Calculated properties

crystal; space group; case; theory; remark; result; experiment
ilmenite-type ZnSiO₃; #148; electrons as charge carriers; r2SCAN + spin-orbit coupling; -; "S (600 K, doping 1e+18 cm⁻³) -454 μV K⁻¹; S (600 K, doping 1e+19 cm⁻³) -261 μV K⁻¹; S (600 K, doping 1e+20 cm⁻³) -98 μV K⁻¹"; -
SiO₂; #148; -; DFT-r2SCAN; -; "3p-projected electron count per Si site in the occupied bands 0.9; occupied Si 3p band centre relative to the VBM -4.56 eV; 2p-projected electron count per O site in the occupied bands 5.2; occupied O 2p band centre relative to the VBM -2.71 eV"; -
ordered Sn₀.₂₅Ge₀.₅₆₂₅Si₀.₁₈₇₅; #1; neutral Si self-interstitial, 32-atom cell, chemical potentials of the pure elements; DFT-PBEsol; doubtful: a label or description may not fit the structure that was computed; defect formation energy 1.73 eV; -
InNi₂CoSb; #156; -; DFT-PBEsol; -; "lowest Γ-point phonon frequency excluding acoustic modes (imaginary reported as negative) 80.25 cm^-1; phonon-induced electrical resistivity parallel to the basal plane at room temperature 12.14 μΩ cm; c-axis ρe-ph at room temperature 47.33 μΩ cm; electron-phonon interaction constant lambda 0.289; electron mean free path at room temperature 6.438 nm"; -
SnAgSc; #186; -; MACE-MPA-0 (machine-learned potential); -; heat of formation -0.47 eV atom⁻¹; -
InPO4·2H2O; P21/c; -; DFT-r2SCAN; -; C46 0.7 GPa; -
Ti₃O₅; #1; -; r2SCAN+U shifted to the HSE06 gap; -; "calculated absorption onset energy minus bandgap 0.12 eV; direct absorption edge (α = 10 μm⁻¹) 1.55 eV; direct-transition absorption coefficient α(589 nm) 17 per μm; ideal solar cell efficiency for a 0.5 μm thick absorber with direct absorption only 29.7 %"; -
GaInSr₂N; #11; -; r2SCAN+rVV10; -; heat of formation -0.67 eV atom⁻¹; -
ordered Cd₀.₂₅Zn₀.₇₅Te; #215; -; r2SCAN+rVV10; -; "average linear CTE at 100 K 4.8 ppm/°C; average linear CTE at 200 K 7.2 ppm/°C; average linear CTE at room temperature 7.8 ppm/°C; average linear CTE at 400 K 8.0 ppm/°C; average linear CTE at 500 K 8.1 ppm/°C; average linear CTE at 700 K 8.2 ppm/°C"; -
Zr₂HfS₂Te₂Se₂; #8; -; optB88-vdW; doubtful: it includes the strain energy of another functional's geometry; enthalpy of mixing ΔH_mix from the Cm end members HfZr₂S₂Se₄ and HfZr₂S₂Te₄ -2.403 meV/atom; -
BiSc₄Sb₂; #122; neutral Sc vacancy defect, 28-atom cell, chemical potentials of the pure elements; r2SCAN+SOC; doubtful: it includes the strain energy of another functional's geometry; defect formation energy 0.95 eV; -
PuRhGa; P31m; neutral He interstitial, 27-atom cell; DFT-PBEsol; "not the ground state; doubtful: the result may have an error that comes from the set-up or the analysis"; highest spin magnetic moment among all atomic sites 4.565 μB; -
HfSi; P63/mmc; -; MACE-MPA-0 (machine-learned potential); -; heat of formation -0.11 eV atom⁻¹; HfSi (Pnma): formation enthalpy = -142 kJ/mol (298 K)
Sc3InGa2N6; Amm2; -; DFT-r2SCAN; -; hole effective mass mh* harmonically averaged over directions 0.613 m_0; -
Cr₂MnK₃Se₆; #12; -; DFT-r2SCAN; -; "bulk resistivity times mean free path along the axis where the product is largest 261 ×10⁻¹⁶ Ω m²; spin polarization P of the electric current 100 %"; -
Fe₂As; #129; -; SevenNet-l3i5 (machine-learned potential); -; atomic volume 12.8 Å³/atom; volume = 13.10 Å³/atom (diffraction)
Pt₆TiSm; #123; -; DFT-r2SCAN; -; K0 209 GPa; -
wurtzite BeTe; #186; Li replacing Be, growth conditions most conducive to defect formation; r2SCAN with HSE06 band edges; -; E_form (EF at midgap) -0.18 eV; -
AgPSe; Pnma; P 2p core level, reference: CoP, in space group 62; DFT-r2SCAN; -; "Fermi-referenced EB 129.85 eV; core-level shift 0.35 eV; initial-state contribution to the core-level shift 0.31 eV; core-level shift due to final-state effects 0.04 eV"; -
Co₂PS₃; #4; (100) face, slab: large; DFT-r2SCAN; -; "H₂O adsorption energy (r2SCAN) -0.68 eV; NH₃ adsorption energy (r2SCAN) -1.18 eV; adsorption energy of H₂O relative to that of NH₃ at the r²SCAN level 0.499 eV"; -
CuPtSb₄; #14; -; DFT-r2SCAN; -; "wavelength of the dip in reflectivity 510 nm; R at the reflectance dip 58 %"; -
NbCs₂I₆; #225; (110)-plane biaxial strain: -2.4%; DFT-r2SCAN; doubtful: a missing or small moment may come from starting with too little spin, or none; density of states within about 0.2 eV of the Fermi energy 1.102 states/eV per atom; -
Mg₂ScLa₃; #123; -; DFT-r2SCAN; -; "principal EFG component Vzz at the Sc site 1.54 ×10²¹ V/m²; ηQ(Sc) 0.00; unsigned quadrupole coupling constant (QCC) of Sc 8.18 MHz; max. NQR freq. (Sc) 1.75 MHz; principal EFG component Vzz at the Mg site -0.29 ×10²¹ V/m²; ηQ(Mg) 0.00"; -
film of Pd(001) on NiSi₂(111); -; -; r2SCAN+rVV10; -; interface distance d_int 1.45 angstrom; -